compound	unit cell volume (experimental) [Å³]
CeAl2 (Fd-3m, 24 atoms per cell, diffraction)	521.7
MgCuAs (P4/nmm, 6 atoms per cell, diffraction)	97.87
GeO2 (hexagonal, P3121, Z = 3)	121.6
EuNi5 (CaCu5 type, P6/mmm, Z = 1)	82.82
Ti3AlC2 (P63/mmc, Z = 2, powder, Powder XRD)	153.5
NiAs2 (Pa-3, 12 atoms per cell)	192.1
Ag2F (trigonal (C6), P-3m1, Z = 1)	44.49
Al6C3N2 (R-3m, hexagonal axes, 33 atoms per cell, X-ray diffraction)	365.7
NiMnO3 (ilmenite, R-3, hexagonal axes, Z = 6)	283
FeS (troilite 2H, P-62c, 24 atoms per cell)	362.3
TaRhTe4 (Pmn21, 24 atoms per cell, powder XRD)	620.6
Rh2MnGe (L21, Fm-3m, Z = 4, 298 K)	215.2
NaSi3BO8 (P-1, 26 atoms per cell, diffraction)	294.6
C8H8INO4S (P-1, Z = 2, 296 K, diffraction)	542.8
Cs2RuF6 (hexagonal, P-3m1, 9 atoms per cell, X-ray powder diffraction)	168.1
LaF3 (P-3c1, 24 atoms per cell, single crystal)	328.5
Cs3Rh2Cl9 (hexagonal, K3W2Cl9-related, P63/mmc, 28 atoms per cell)	803.2
Y2GaCo2 (Immm, 10 atoms per cell, single-crystal and powder diffraction)	186.8
Zn6H11C6N2Cl13 (C2, 152 atoms per cell, 120 K, diffraction)	2630
AgH6C4N3 (Pna21, 56 atoms per cell, 143 K, diffraction)	557.8
Pb5(VO4)3Cl (vanadinite, P63/m, Z = 2)	676.4
Pt2Si (β, Fe2P type, P-62m, Z = 3)	128
Y5Sn3 (hexagonal, hP16, P63/mcm, 16 atoms per cell)	448.6
Pd (Fm-3m, 4 atoms per cell, native mineral)	58.85